Measured properties

| formula | volume of the conventional unit cell [Å³], measured |
|---|---|
| As2O3 (Fd-3m, 80 atoms per cell, diffraction) | 1358 |